At the HSE06 level, CuNCO in Cm (+3.6% uniaxial strain along [010], other dimensions held) shows a mean electron mass of 1.29 m_e.
According to r2SCAN, a-Se-Si-Te (38 at.% Si and 21 at.% Te, balance Se) (remark: a learned potential made the glass) has a static dielectric constant of 7.077.
At the r2SCAN level, the Ti-Zn-Sn compound TiZnSn₆ in Fm3̄m shows a net moment of 0.00 μB/atom.
According to r²SCAN+rVV10, silver telluride (Ag₂Te₃) in R3̄m has a reflectance (450 nm) of 71 %, a reflectance (550 nm) of 78 %, a reflectance (633 nm) of 78 % and a reflectance (650 nm) of 78 %.
According to HSE06, the (012̄) surface plane of C₁₄H₈N₂O₆U in P1̄ (outermost layer O, subsurface H, from the bulk band edges) has a surface electron affinity of 4.14 eV.
According to r2SCAN, sodium copper silver phosphide (Na₄CuAgP₂) in C2/m has a mean electron mass of 0.31 m_e.
At the r²SCAN+rVV10 level, Na2H2P2O6·6H2O in C2/c shows a volume of 8.9 Å³/atom. Measurements on it find a volume of 9.38 Å³/atom (diffraction).
According to r2SCAN, N on O's site next to Zn on Ga's site in InGaZnO4 in P2/m (an ordered alloy) (remark: the host may rearrange around N_O–Zn_Ga(+4); N_O–Zn_Ga(+4) may not be converged; N_O(+4) may not be converged) has a binding energy (positive if they attract) (N_O(+4) + Zn_Ga(0) → N_O–Zn_Ga(+4)) of 1.21 eV.
According to r2SCAN, MgZn in Pnma has an interband ε2 (3 eV) of 8.7 and an interband ε2 (5 eV) of 1.4.
According to PBEsol+D3, cesium potassium selenide (CsKSe) in F4̄3m has a theoretical smallest direct gap of 2.212 eV.
According to r2SCAN, amorphous Si63Al21Ta16 oxide (remark: a learned potential made the glass) has a formation energy of -2.934 eV/atom.
At the r2SCAN level, BaCu3P3 in Pm-3n shows a bulk modulus of 87 GPa.
At the r2SCAN level, Y5Ir2Bi in I4/mcm shows a shear modulus of 21.0 GPa, a Young's modulus of 56.6 GPa, a Poisson ratio of 0.34, a density of 8.26 g/cm³, a hydrostatic bulk modulus of 56.7 GPa and a universal anisotropy index of 1.4.
At the r2SCAN level, rubidium beryllium arsenide (RbBeAs) in P6̄m2 shows a theoretical smallest direct gap of 1.214 eV.
According to PBEsol with the coupling to phonons, the Sc-Tc-Ni compound Sc₄Tc₃Ni in Im3̄m has a Sommerfeld coefficient γ of 44.40 mJ/(mol K²).
According to r²SCAN+rVV10, sodium thallium indium chloride (NaTlIn₂Cl₄) in P2/m has an electrons per atom (filled shells, Cl 3p) of 5.5 and a band centre from the valence band top (filled shells, Cl 3p) of -3.50 eV.
According to r2SCAN, Ti3PdZn4 in Pmmn has a volume of 15.0 Å³/atom.
According to r²SCAN+rVV10 with HSE06 band edges, the PrNbO₄(221̄)/CaF₂(111) interface (remark: 4f levels left out) has a valence offset (film less substrate) of 2.75 eV and a conduction offset (film less substrate) of -1.50 eV.
According to PET-OMat-S (machine-learned potential), L12 TiCo3 in Pm-3m has a volume of 11.4 Å³/atom. In the lab, it shows a volume of 11.80 Å³/atom (diffraction).
At the r2SCAN level, the Sr-Ni-Zn compound SrNiZn₃ in Cmcm shows an interband ε2 (3 eV) of 12 and an interband ε2 (5 eV) of 4.3.
At the r²SCAN with HSE06 band edges level, a germanium-on-aluminum antisite (GeAl) in AlCuGeS₄ in I4̄ shows a unpaired electrons (charge +1) of 0.00, a unpaired electrons (charge 0) of 1 and a unpaired electrons (charge -1) of 0.00.
According to PBEsol, the Ca-Pd-Mn compound CaPdMn in Imma (remark: not the ground state) has a density of 6.038 g/cm³, a mean distance to the nearest neighbour of 2.813 Å, a lattice constant a of 5.313 Å, a lattice constant b of 5.614 Å, a lattice constant c of 7.428 Å and a mean distance from the Mn site to its 6 nearest neighbours of 2.672 Å.
According to r2SCAN, La₃Ge₄Si₂ in C2/m has an energy of formation of -0.68 eV/atom.
According to r2SCAN, the (111̄) surface plane of Cu₂CaSiSeS₃ in Cm has a surface energy of 0.50 J/m2.